First-principles data

Task: estimate the DFT (r2SCAN) result for tetragonal Li2PtAu5 (#139).
Answer: V/N 15.9 Å^3/atom

Task: estimate the DFT (r2SCAN) result for Pd5GaAs (P4/mmm).
Answer: V/N 15.4 Å^3/atom

Task: estimate the hybrid DFT (HSE06) result for ScGaNb2O8 (P-1) (2 + 2 superlattice).
Answer: V/N 11.1 Å^3/atom

Task: estimate the r2SCAN+rVV10 result for monoclinic C8H6CdClN3O3S (#4).
Answer: V/N 11.3 Å^3/atom
In the lab, it shows a volume of 11.54 Å³/atom (100 K, diffraction).

Task: estimate the hybrid DFT (HSE06) result for trigonal ordered In0.25Ga0.375Al0.375As (#156).
Answer: V/N 24.1 Å^3/atom

Task: estimate the DFT (LDA) result for trigonal RuCoNi (#156).
Answer: V/N 11.3 Å^3/atom

Q: What does hybrid DFT (HSE06) give for rhombohedral Zn5Al18O32 (#160)?
A: The V/N is 9.4 Å^3/atom.

Task: estimate the DFT (r2SCAN) result for tetragonal MnPd3Ga2 (#123).
Answer: V/N 14.7 Å^3/atom

Task: estimate the DFT (r2SCAN) result for rhombohedral HfMo2O6 (#155).
Answer: V/N 13.0 Å^3/atom

Task: estimate the BEEF-vdW result for LaNi12B6 (Cmc21).
Answer: V/N 10.6 Å^3/atom
When it is measured, the volume is 10.37 Å³/atom (diffraction).

Task: estimate the DFT (r2SCAN) result for Heusler LiAg2Sn (#225).
Answer: V/N 18.1 Å^3/atom
Measurements on it find a volume of 17.90 Å³/atom (293 K, diffraction).

Q: What does r2SCAN+rVV10 give for triclinic (As2H4)(H2S)6(As4S4)4 (#2)?
A: The V/N is 21.4 Å^3/atom.

Task: estimate the DFT (r2SCAN) result for PuMg2As2 (P-3m1).
Answer: V/N 23.1 Å^3/atom

Task: estimate the DFT-PBEsol result for monoclinic ordered Cs1.5Rb0.5CuAs0.5P0.5 (#6).
Answer: V/N 31.5 Å^3/atom

Q: What does DFT (r2SCAN) give for tetragonal W2Al3 (#83)?
A: The V/N is 15.1 Å^3/atom.

Task: estimate the PET-OMat-S (machine-learned potential) result for trigonal Te (#152) (uniaxial [0001] strain of +0.5%).
Answer: V/N 35.2 Å^3/atom
In the lab, unstrained Te (P3221) shows a volume of 33.77 Å³/atom (diffraction).

Task: estimate the DFT (r2SCAN) result for cubic Nb6BiSb (#200).
Answer: V/N 18.8 Å^3/atom

Q: What does r2SCAN+rVV10 give for monoclinic K3SmTm2S6 (#12)?
A: The V/N is 25.3 Å^3/atom.

Task: estimate the DFT (r2SCAN) result for orthorhombic CoNi2 (#71).
Answer: V/N 10.5 Å^3/atom

Q: What does DFT (r2SCAN) give for tetragonal Y4Co3Ga16 (#123)?
A: The V/N is 17.1 Å^3/atom.

Task: estimate the DFT (r2SCAN) result for orthorhombic SrNbN2 (#59).
Answer: V/N 15.1 Å^3/atom

Task: estimate the r2SCAN+rVV10 result for tetragonal Cu2Hg2SiSe5 (#81).
Answer: V/N 23.4 Å^3/atom

Q: What does DFT (r2SCAN) give for YMg2Au (F-43m)?
A: The V/N is 21.4 Å^3/atom.

Task: estimate the r2SCAN+rVV10 result for cubic KBaBi2O6 (#225).
Answer: V/N 15.4 Å^3/atom